Cs2UO4 (space group I4/mmm, #139), temperature: 300 by Boltzmann equation in PET-OMat, on a structure that the potential relaxed and DFT didn't -> share of the lattice thermal conductivity that is tunnelling between modes at 300 K by the Boltzmann equation in a learned potential 5 %, share of the heat-carrying phonons' scattering that is by four-phonon collisions at 300 K by the Boltzmann equation in a learned potential 11 %, free path beyond which half of the heat is carried at 300 K by the Boltzmann equation in a learned potential 12.8 nm
K3OsO6 (space group P2_1, #4) by DFT-r2SCAN (remark: the magnetic order is undecided) -> magnetic moment 0.10 μB/atom
K7O2Br3 (space group I4/mmm, #139) by vdW-DF-cx -> density 2.54 g/cm³, energy above competing phases -1 meV/atom
Co2B (space group Fddd, #70) by DFT-r2SCAN -> formation energy -0.18 eV/atom
BaMg2Sb2 (space group P-3m1, #164) by PET-OMAD-S (machine-learned potential) -> formation energy -0.78 eV/atom
LuInGa2O6 (space group P-3m1, #164) by LAK -> hole mass (harmonic mean over directions) 2.124 m_e
RbY2SbS5 (space group Cmc21) by DFT-HSE06 -> calculated band gap 2.18 eV
RhO(OH) (space group P2_1/m, #11) by DFT-r2SCAN -> density 6.02 g/cm³, cohesive energy 4.34 eV/atom
CaAlSi (space group P63/mmc) by DFT-r2SCAN -> density 2.35 g/cm³, energy above competing phases 18 meV/atom, cohesive energy 3.87 eV/atom, states at Fermi level 0.34 per eV per atom
Mn2Cr5O12 (space group P-1, #2) by r2SCAN+U (remark: the magnetic order is undecided) -> largest atomic moment 2.80 μB, magnetisation 1.07 T, size of the spin polarisation at Fermi level 100 %, lead of parallel spins over the best other order -5 meV per magnetic atom
Cs2ZrSe3 (space group Cmcm) by HSEsol -> magnetic moment 0.00 μB/atom
wurtzite CdTe (space group P63mc) by PBE0 -> calculated band gap 2.15 eV [experiment: CdTe (P63mc): band gap 1.47 eV (film, UV-Vis absorption)]
thorutite (ThTi2O6) by DFT-r2SCAN (remark: without LO-TO splitting) -> highest zone-center phonon 763 cm-1 [experiment: highest zone-centre phonon 765 cm⁻¹ (brannerite (monoclinic), ceramic, Raman spectroscopy)]
KSi2P3 (space group C2/c) by r2SCAN+rVV10 -> calculated band gap 1.20 eV
CuTa3S6 (space group Cmc2_1, #36), no spin by DFT-PBE -> volume 19.2 Å³/atom
SrVHO2 (space group P4/mmm, #123), double counting: following, kelvin: 600 by PBEsol+DMFT at 600 K with no U on the anions -> magnetic ions' share of the states at the poorer edge of the gap by DMFT, taken as 0 if there is no gap or a wide band sets it 0.0 %